| formula | symmetry | system | method | remark | result | lab value |
|---|---|---|---|---|---|---|
| La6N5 | C2/m, no. 12 | - | r2SCAN | - | number of interstitial electrons per formula unit 0.22 | - |
| BaAlAs2 | Immm | - | r2SCAN+rVV10 | - | Drude plasma energy ħΩ_p 3.34 eV; rms band velocity at the Fermi level 6.62 ×10⁵ m/s; electrical resistivity times electron MFP 34.4 ×10⁻¹⁶ Ω m²; lowest Drude plasma frequency 1.09 eV; max. plasma freq. 5.16 eV; ρλ product along the best axis 18.1 ×10⁻¹⁶ Ω m² | - |
| calcite lutetium borate | R-3c, no. 167 | - | a thermal average over PBEsol's bands (fitted to HSE06's) | - | n-type conductivity effective mass from HSE06 bands 0.476 m_0 | - |
| interface between aluminum and F-terminated diamond(100) | - | - | r2SCAN with HSE06 band edges | this method failed its lab check | n-type Schottky barrier 1.19 eV; p-type Schottky barrier 4.10 eV | - |
| Mn7GaN2 | P4/mmm | - | r2SCAN | the magnetic order is undecided | magnetization M 1.0 μB/atom | Mn3.5Ga0.5N (alloy, perovskite, Pm-3m): saturation moment per atom = 0.143 μB (0 K) |
| Be2InSi2N5 | C2, no. 5 | (100)-oriented surface | r2SCAN | - | surface energy 2.5 J/m^2 | - |
| Mg3Ag4In2 | P-3m1, no. 164 | - | r2SCAN | - | density of states at the Fermi level 0.20 per eV per atom | - |
| Nd4N2Se3 | C2/c, no. 15 | - | r2SCAN | - | electric field gradient Vzz at N 0.90 ×10²¹ V/m²; (Vxx − Vyy)/Vzz at the N site 0.32; magnitude of the N quadrupole coupling constant 0.444 MHz; highest-frequency N NQR line 0.369 MHz | - |
| HfMn2 | R-3m, no. 166 | - | r2SCAN | - | heat of formation -0.2 eV/atom | HfMn2 (P63/mmc): formation enthalpy = -61 kJ/mol (by direct synthesis calorimetry) |
| ScTa2B6 | P6/mmm, no. 191 | - | r2SCAN | - | real permittivity ε′ at 633 nm -1.2; Im(ε) at 633 nm 17 | - |
| AgC4N3 | Ima2 | - | r2SCAN+rVV10 | - | heat of formation 0.5 eV/atom | - |
| Pd5PtCu4 | P2/m, no. 10 | - | HSE06 | - | volume per atom 14 Å³/atom | - |